DFT results

r²SCAN+U predicts that NiMnO(AsO₄) (C2/c, monoclinic) has a calculated Eg of 1.17 eV.
r2SCAN gives Y₂CoGe₆ (Amm2, orthorhombic) a calculated Eg of 0.00 eV.
PBE gives AgAl (Pmmn, orthorhombic) a calculated Eg of 0.00 eV.
MS2 gives In₅P₃Sb₂ (Cm, monoclinic) (remark: doubtful: the gap is so narrow that the bands may be crossed or inverted) a calculated Eg of 0.14 eV.
Experiment gives unstrained PtCu3 (ordered L1_2, Pm-3m) a band gap of 0 eV (metallic, no gap). PBE predicts that PtCu3 (Pm-3m) (+2.4% uniaxial strain along [001], other dimensions held) has a calculated Eg of 0.00 eV.
GW (G0W0@LDA) predicts that antifluorite rubidium selenide (Fm3̄m, cubic) has a calculated Eg of 3.10 eV.
As measured, unstrained CaPd2As2 (I4/mmm) has a band gap of 0 eV (a metal, no gap). PBE predicts that CaPd₂As₂ (I4/mmm, tetragonal) (using the SrPd₂As₂ cell parameters) has a calculated Eg of 0.00 eV.
HSE06 gives BaSrHfGeO6 (Pmmm) a calculated Eg of 5.06 eV.
Measurements on InN (wurtzite, P63mc) at ambient pressure find a band gap of 0.69 eV (298 K). AM05 gives wurtzite indium nitride (P6₃mc, hexagonal) (at p = 3 GPa) a calculated Eg of 0.00 eV.
r2SCAN gives BaFCl (P4/nmm) (on the lattice of SrFCl) a calculated Eg of 5.45 eV.
Experimentally, Na3PS4 (P-421c) has a band gap of 4.05 eV (powder, UV-vis diffuse reflectance). DD-r²SCANH gives tetragonal Na3PS4 (P-421c) a calculated Eg of 4.32 eV.
HSE06 predicts that Li₄CdAs₂ (Pmm2, orthorhombic) has a calculated Eg of 1.44 eV.
GW (G0W0@r²SCAN) gives double perovskite Ba₂LuSbO₆ (start: r²SCAN) a calculated Eg of 6.01 eV.
PBE+D3(BJ) predicts that tungsten trisulfide (P4/nmm, tetragonal) (at p = 1.5 GPa) has a calculated Eg of 0.00 eV.
When Mg0.5Zn0.5O (alloy) is measured, the band gap is 4.5 eV (film). HSE06 gives MgZnO₂ (R3̄m, rhombohedral) a calculated Eg of 4.46 eV.
GW (G0W0@r²SCAN) predicts that Na2CdS2 (P-4m2) (start: r²SCAN) has a calculated Eg of 3.03 eV.